DFT results

| formula | symmetry | system | measured | method | result |
|---|---|---|---|---|---|
| NiAs-type NiS | - | double counting: fixed, kelvin: 600 | NiS (NiAs type, P63/mmc): Sommerfeld coefficient = 6 mJ/(mol K²) (approximate, metallic high-temperature or high-pressure phase) | PBEsol+DMFT at 600 K with a fixed double counting, paramagnetic | effective mass enhancement from dynamical mean-field theory 1.6; DMFT-calculated electronic heat capacity coefficient per f.u. 4.7 mJ/(mol K²); largest persistent on-site moment along one axis in the paramagnetic DMFT solution 0.2 μB; largest instantaneous local magnetic moment along one axis from DMFT 1.11 μB |
| K2NiF4-type O₄RuSr₂ | - | - | Sommerfeld coefficient = 38.22 mJ/(mol K²) (from 1.5 to 7 K, from the heat capacity, on a single crystal) | PBEsol+DMFT at 600 K, paramagnetic | effective mass enhancement from dynamical mean-field theory 2.2; DMFT-calculated electronic heat capacity coefficient per f.u. 21.1 mJ/(mol K²); largest instantaneous local magnetic moment along one axis from DMFT 1.79 μB; largest persistent on-site moment along one axis in the paramagnetic DMFT solution 1.0 μB; DMFT gap in the paramagnetic phase 0.0 eV |
| spinel LiTi2O4 | Fd-3m | - | Sommerfeld coefficient = 19.18 mJ/(mol K²) (from 8 to 20 K, from the heat capacity, on a polycrystal) | PBEsol+DMFT at 600 K, paramagnetic | effective mass enhancement from dynamical mean-field theory 1.5; DMFT-calculated electronic heat capacity coefficient per f.u. 13.1 mJ/(mol K²); largest instantaneous local magnetic moment along one axis from DMFT 1.25 μB; largest persistent on-site moment along one axis in the paramagnetic DMFT solution 0.2 μB; DMFT gap in the paramagnetic phase 0.0 eV |